First-principles data

Ca2Ag3GaSn4 (P-4m2) by r2SCAN meta-GGA => worst-axis ρ_0λ 160 ×10⁻¹⁶ Ω m²
tetragonal Cs2HgSnTe4 (I-42m), temperature: 300 by r²SCAN+rVV10 => lattice thermal conductivity along the c axis at 300 K (BTE, r2SCAN) 0.90 W/(m·K)
monoclinic Zr8Co2Ni (C2/m) by r2SCAN meta-GGA => absolute value of eQV_zz/h at the nickel nucleus 9.60 MHz, maximum nickel nuclear quadrupole resonance (NQR) frequency 5.12 MHz
alpha-Al2O3 (R-3c), Mg on Al's site next to interstitial Cu by HSE06 hybrid DFT (remark: Mg_Al–Cu_i can rearrange into a lower defect) => complex binding energy (energy released on pairing) for Mg_{Al}[−] + Cu_{i}[2+] -> (Mg_{Al}-Cu_{i})[+] 1.14 eV, complex binding energy (energy released on pairing) for Mg_{Al}[−] + Cu_{i}[+] -> (Mg_{Al}-Cu_{i})[0] 0.66 eV
monoclinic InGaSnO5 (P2/m) by r2SCAN meta-GGA => V/N 12.8 Å³ per atom
hexagonal NH4Fe(HPO3)2 (P63mc) by r²SCAN+U+rVV10 => conduction-band effective mass parallel to the ab plane 4.7 m_0
trigonal ScPaTiO6 (P-31c) by r²SCAN shifted to the HSE06 gap => n_o(589 nm) 2.26, refractive index n in the crystallographic c direction at λ = 589 nm 2.22
AlB2-type ZrB2, Au incorporated on the Zr sublattice (Au_{Zr}), sublattice concentration 1/8 by r²SCAN+SOC => energy of substitution 6.57 eV
monoclinic C2H10MgN8O4 (P21/c) by HSE06 hybrid DFT => theoretical band gap 6.70 eV
trigonal Sr3Au2Zn2P4 (P-3m1) by HSE06 hybrid DFT => theoretical band gap with SOC 0.00 eV
tetragonal WMnAl (I4mm) by r2SCAN meta-GGA => W 5d PDOS per atom integrated over occupied states 5.1, centre of gravity of the occupied W 5d states with respect to the Fermi energy -2.88 eV, Mn 3d PDOS per atom integrated over occupied states 6.0, centre of gravity of the occupied Mn 3d states with respect to the Fermi energy -2.01 eV, Al 3p PDOS per atom integrated over occupied states 2.3, centre of gravity of the occupied Al 3p states with respect to the Fermi energy -3.95 eV
tetragonal V5Cr4Au (P4/mmm) by r²SCAN + SOC => Au orbital moment for magnetization along the c axis 0.005 Bohr magnetons, m_L(Au) with spins along the a direction 0.011 Bohr magnetons
triclinic C20H10Cl2N2O2 (P-1) by r²SCAN+rVV10 shifted to the HSE06 gap => n(0) 2.10, ε_∞ 4.42, refractive index at a wavelength of 589 nm 2.54, optical birefringence (λ → ∞) 0.875, Δn at 589 nm 1.440, direct absorption onset at α = 1 μm⁻¹ 2.18 eV
orthorhombic SrPd5Te2 (Immm) by r2SCAN meta-GGA => Pd 4d PDOS per atom integrated over occupied states 9.4, centre of gravity of the occupied Pd 4d states with respect to the Fermi energy -2.67 eV, Te 5s PDOS per atom integrated over occupied states 1.7, centre of gravity of the occupied Te 5s states with respect to the Fermi energy -12.68 eV, Te 5p PDOS per atom integrated over occupied states 4.3, centre of gravity of the occupied Te 5p states with respect to the Fermi energy -4.59 eV
orthorhombic Ni3O4 (Cmmm) by r²SCAN+U+rVV10 => modulus of elasticity in shear 90 GPa, Young's modulus (Y) 230 GPa
HT-LiCoO2, free carriers (electrons) by r²SCAN+U + SOC => maximum PF/τ at 300 K 34 ×10¹⁰ W/(m K² s), maximum PF/τ at 600 K 68 ×10¹⁰ W/(m K² s), maximum PF/τ at 900 K 82 ×10¹⁰ W/(m K² s)
tetragonal NbMoNi14 (P4/mmm) by r2SCAN meta-GGA => Nb 4d partial density of states at the Fermi level per eV per Nb atom 0.28, Mo 4d partial density of states at the Fermi level per eV per Mo atom 0.77, Ni 3d partial density of states at the Fermi level per eV per Ni atom 1.01
tetragonal Y2AgO4 (I4/mmm) by r2SCAN meta-GGA => bulk elastic modulus 148 GPa
Hf4CoCu (P4/mmm) by r²SCAN + SOC => Co orbital moment for magnetization along the c axis 0.054 Bohr magnetons, m_L(Co) with spins along the a direction 0.073 Bohr magnetons
BeSnAsP (I212121) by r2SCAN meta-GGA => formation energy per atom -0.27 eV/atom
trigonal Zr3Pt2NiGe3 (P3m1) by DFT (PBEsol) => V/N 18.3 Å³ per atom
triclinic C7H7IO4 (P-1) by HSE06+D3 => theoretical E_g (direct) 3.472 eV
rhombohedral BiGaF6 (R-3), ε_biax = +0.5% in the (11-20) plane by PBE0+SOC (remark: doubtful: the k-points may have missed a band edge, or a crossing of bands) => theoretical band gap 6.30 eV
orthorhombic FePt2 (131) surface (Cmcm), top layer FePt2, then FePt2 by r2SCAN meta-GGA => Pt magnetic moment (topmost sites, within atomic spheres) 0.34 Bohr magnetons, Fe magnetic moment (topmost sites, within atomic spheres) 3.46 Bohr magnetons
triclinic ZnSb2F12 (P-1), free carriers (electrons) by HSE06 + SOC => thermoelectric power (TEP) at 600 K with doping of 1e+18 per cubic centimetre -532 μV K⁻¹, thermoelectric power (TEP) at 600 K with doping of 1e+19 per cubic centimetre -336 μV K⁻¹, thermoelectric power (TEP) at 600 K with doping of 1e+20 per cubic centimetre -154 μV K⁻¹, thermoelectric power (TEP) at 600 K with doping of 1e+21 per cubic centimetre -38 μV K⁻¹
(N2H6)(C2O2N8) (P-1) by r²SCAN+rVV10 => single-crystal elastic constant C44 14.1 GPa, single-crystal elastic constant C55 18.9 GPa, single-crystal elastic constant C66 27.2 GPa, single-crystal elastic constant C14 7.3 GPa, single-crystal elastic constant C15 1.3 GPa, single-crystal elastic constant C16 -17.0 GPa
monoclinic C12H18Br4 (Cc) by r²SCAN+rVV10 shifted to the HSE06 gap => n(0) 1.73, ε_∞ 2.99, refractive index at a wavelength of 589 nm 1.75, optical birefringence (λ → ∞) 0.047, Δn at 589 nm 0.052, Abbe number V_d 41
NaTl4Br3I2 (C2/m) by r2SCAN meta-GGA => density ρ 5.819 g/cm³, average nearest-neighbor distance 3.156 Å, lattice parameter a 16.86 Å, lattice parameter b 4.645 Å, lattice parameter c 11.84 Å, conventional unit cell angle β 124.8 deg
orthorhombic ErAsSe (Pnma) by r2SCAN meta-GGA => Er phonon band center 106 cm^-1, As phonon band center 146 cm^-1, Se phonon band center 157 cm^-1
triclinic C18H16CoN6O2S2 (P-1) by r²SCAN+rVV10 => single-crystal elastic constant C11 61.0 GPa, single-crystal elastic constant C12 12.6 GPa, single-crystal elastic constant C13 17.5 GPa, single-crystal elastic constant C22 20.1 GPa, single-crystal elastic constant C23 16.0 GPa, single-crystal elastic constant C33 26.3 GPa
rhombohedral AuIn2 (R-3m) by DFT (PBEsol) => V/N 23.5 Å³ per atom [expt.: AuIn2 (Fm-3m): volume = 22.91 Å³/atom (diffraction)]
orthorhombic CdFe4V2O12 (Cmce) by r²SCAN+U => net spin moment 0.00 μB per atom